{"formula": "Zn₂GaTaN₄", "sg": "No. 82", "case": "temperature: 300, grain: 20", "xc": "DFT-PBEsol", "κL in the highest-conductivity direction (BTE, PBEsol, 300 K) [W m-1 K-1]": 43.41, "lattice thermal conductivity along the least conductive direction at 300 K (BTE, PBEsol) [W m-1 K-1]": 42.62, "lattice thermal conductivity anisotropy κ_max/κ_min at 300 K (PBEsol, BTE)": 1.02, "directionally averaged isotopically pure lattice thermal conductivity κ_lat at 300 K from the Boltzmann transport equation with the PBEsol functional [W m-1 K-1]": 46.05, "PBEsol-BTE average phonon linewidth normalized by frequency at 300 K [%]": 0.5, "phonon mean free path at 50% cumulative lattice thermal conductivity at 300 K (BTE, PBEsol) [nm]": 194.0}
{"formula": "rock-salt TiC", "sg": "No. 225", "case": "P = 12 GPa", "xc": "DFT-PBE", "B0 [GPa]": 301, "experimental value": "TiC (cubic, Fm-3m) at ambient pressure: bulk modulus 242 GPa (polycrystal, 293 K)"}
{"formula": "NaCdCl3", "sg": "R-3", "case": "no spin", "xc": "r²SCAN+rVV10", "calculated Eg^dir [eV]": 4.57}
{"formula": "ThScIn₂Sn₄", "sg": "No. 123", "case": "spin-restricted", "xc": "r²SCAN+rVV10", "calculated density [g/cm^3]": 8.22, "energy of cohesion [eV per atom]": 4.12, "DOS at EF [per eV per atom]": 0.494}
{"formula": "KYSe₂", "sg": "No. 166", "xc": "WC", "calculated Eg [eV]": 1.8}
{"formula": "Na₂TiS₃", "sg": "No. 12", "xc": "hybrid DFT (HSE06)", "formation energy [eV per atom]": -1.4}
{"formula": "BaAgSn", "sg": "No. 194", "xc": "r²SCAN+rVV10", "width of the transparency window above the lowest plasmon [eV]": 0.00, "energy width of the hyperbolic regime [eV]": 0.06, "chroma": 36, "CIELAB L*": 81, "colour coordinate a*": -8, "b*": 35}
{"formula": "antifluorite K₂Te", "xc": "DFT-PBEsol", "calculated density [g/cm^3]": 2.607, "mean distance to the closest neighbouring atom [angstrom]": 3.492, "lattice parameter along the a axis [angstrom]": 8.064, "mean K-site bond distance (CN = 4) [angstrom]": 3.492, "experimental value": "density 2.51 g/cm³ (fluorite, X-ray), a = 8.15 Å (fluorite, X-ray diffraction)"}
{"formula": "U₂RhC₂", "sg": "No. 139", "xc": "DFT (r2SCAN)", "net magnetic moment μ [μ_B/atom]": 0.5}
{"formula": "KC₂N₃", "sg": "No. 189", "xc": "r²SCAN+rVV10", "calculated density [g/cm^3]": 2.27, "energy relative to competing phases [meV atom⁻¹]": 8, "energy of cohesion [eV per atom]": 5.40}
{"formula": "half-Heusler TiCoSb", "sg": "No. 216", "xc": "DFT-PBEsol", "lowest Γ-point phonon frequency excluding acoustic modes (imaginary reported as negative) [cm-1]": 238.3, "mean κ_lat (T = 300 K) [W m-1 K-1]": 24.54, "κl,avg (300 K, no isotope scattering) [W m-1 K-1]": 25.10, "experimental value": "thermal conductivity 12 W/(m K) (300 K)"}
{"formula": "ordered In₀.₅Ga₀.₅N", "sg": "No. 166", "case": "under biaxial strain of -3% in the (0001) plane, other dimensions fixed", "xc": "PBE+D3(BJ)", "calculated smallest direct gap [eV]": 0.882, "experimental value": "In0.5Ga0.5N (alloy, wurtzite, P63mc): band gap 1.75 eV (film, 295 K, optical absorption)"}